Computed values

AM05 run on Lu5Si3 (space group P63/mcm) finished: ΔE_f = -0.7 eV atom⁻¹
r2SCAN+rVV10 run on orthorhombic LaYO3 finished: shear elastic modulus = 66 GPa, Young's modulus E = 173 GPa
r2SCAN+rVV10 run on BaGaBi2 (space group C2/c) finished: absorption cross section per unit volume of a small sphere in water from 400 to 700 nm = 12 μm²/μm³, absorption cross section per unit volume of a small sphere in water from 700 to 1350 nm = 4.7 μm²/μm³
AM05 run on FeGa3 (space group P42/mnm) finished: a = 6.174 Å, cell length c = 6.448 Å; vs lab value: a = 6.265, c = 6.557 Å (powder X-ray diffraction with Si internal standard)
Stillinger-Weber (force field) run on Cd3Zn2SeTe4 (space group I-4m2) finished: volume per atom = 30 Å³/atom
r2SCAN+U run on NdVO3 (space group P-1) finished: rms atomic displacement of neodymium per Cartesian direction at 0 K = 0.032 Å, rms atomic displacement of vanadium per Cartesian direction at 0 K = 0.036 Å, rms atomic displacement of oxygen per Cartesian direction at 0 K = 0.055 Å
HSE06+SOC run on SrCaZnSbAs (space group Cmc21) finished: intrinsic charge-carrier density (n_i, 600 K) = 5.4e+15 per cm³, intrinsic charge-carrier density (n_i, 900 K) = 1.7e+17 per cm³
r²SCAN run on Ac3UO6Cl3 (space group P63/m) finished: energy above the ground-state hull = 0.0 meV atom⁻¹, cohesive energy of the solid = 6.35 eV atom⁻¹, volumetric mass density = 7.76 g cm⁻³, formation energy with SOC = -3.523 eV atom⁻¹
r²SCAN run on V3AlH3 (space group Pm-3n) finished: number of electrons in occupied 3d states per V atom = 4.1, occupied V 3d band center relative to the Fermi level = -2.22 eV, number of electrons in occupied 3p states per Al atom = 2.4, occupied Al 3p band center relative to the Fermi level = -3.01 eV, number of electrons in occupied 1s states per H atom = 1.1, occupied H 1s band center relative to the Fermi level = -7.49 eV
r2SCAN+rVV10 run on NpOCl4 (space group I4/m), evaluated at temperature T = 300 K finished: 50% thermal conductivity accumulation frequency at 100 nm grain size = 62 cm⁻¹, 90% thermal conductivity accumulation frequency at 100 nm grain size = 454 cm⁻¹
r2SCAN+SOC run on Ba6Rh2PBr3 (space group C2/m) finished: SOC-induced valence-band spin splitting = 0.00 meV, valence-band spin-splitting strength α_v = 0.00 eV Å, conduction-band spin splitting Δ_c = 0.00 meV, spin-splitting parameter α of the conduction band = 0.00 eV Å
r²SCAN run on A15 V3Pd finished: lightness (L*) = 86, a* = -2, colour coordinate b* = 7, CIELAB chroma = 7
r²SCAN run on PdInGe (space group F-43m) finished: DOS at E_F = 0.32 per eV per atom
r2SCAN+rVV10 with HSE06 band edges run on PdSe2 (space group P21/c), Cl replacing Se (remark: further charges may be stable) finished: no. of unpaired electrons for defect charge 0 = 1, no. of unpaired electrons for defect charge -1 = 0.00
r²SCAN run on C4H10Cl2N6O4Zn (space group P21/c), at 2 gigapascals (remark: doubtful: two programs disagree under PBEsol) finished: ΔV/V_0 = -8.515 %
r2SCAN+SOC run on SrCa7 (space group Fm-3m), La replacing Sr, 1 of 4 replaced finished: energy of substitution = 0.3 eV
r²SCAN run on In5GaTe8 (space group I-4), +1.5% uniaxial strain parallel to [001] finished: a = 10.12 Å, cell length c = 9.143 Å, volumetric mass density = 5.903 g cm⁻³, average nearest-neighbor distance = 2.816 Å, shortest In–neighbor distance in the first coordination shell = 2.838 Å, longest In–X distance (X = first-shell neighbor) = 3.268 Å
r²SCAN run on HfTa2C2 (space group R-3m) finished: volume per atom = 13 Å³/atom
r2SCAN+rVV10 run on Nb2Se (100)/InBO3 (10-11) interface finished: shortest nearest-neighbor distance across the interface = 1.97 Å, interface dipole potential step ΔV = 0.19 eV
r2SCAN+rVV10 and r2SCAN run on Ag4Hg3Sn2Se9 (space group P1) (remark: signs depend on the cell's orientation) finished: piezoelectric stress constant (e21) = -0.11 C m⁻², piezoelectric stress constant (e22) = -0.19 C m⁻², piezoelectric stress constant (e23) = 0.03 C m⁻², piezoelectric stress constant (e24) = 0.00 C m⁻², piezoelectric stress constant (e25) = 0.03 C m⁻², piezoelectric stress constant (e26) = 0.11 C m⁻²
HSE06 run on Ta3MoN2 (space group P-3m1), P-3m1 ordered phase, 25% dissimilar pairs (remark: doubtful: it includes the strain energy of another functional's geometry) finished: total-energy difference E − E(ordered P3m1) = 1.087 meV atom⁻¹
r2SCAN+rVV10 run on NbF5 (space group C2/m) finished: ⟨q_Bader⟩(Nb) = 3.15 e, ⟨q_Bader⟩(F) = -0.63 e
r2SCAN+rVV10 run on NpHCl2 (space group P63/mmc) finished: electron density-of-states effective mass = 15 m0, conduction-band effective DOS at 300 K = 1.5e+21 per cm³, CB1–CB2 separation within the CBM spin channel = 0.00 eV, effective hole mass = 14 m0, effective hole mass in the layer plane = 9.3 m0, valence-band density-of-states effective mass = 18 m0
r²SCAN run on Mg2Ir2Si (space group P4/mbm) finished: DOS at E_F = 0.44 per eV per atom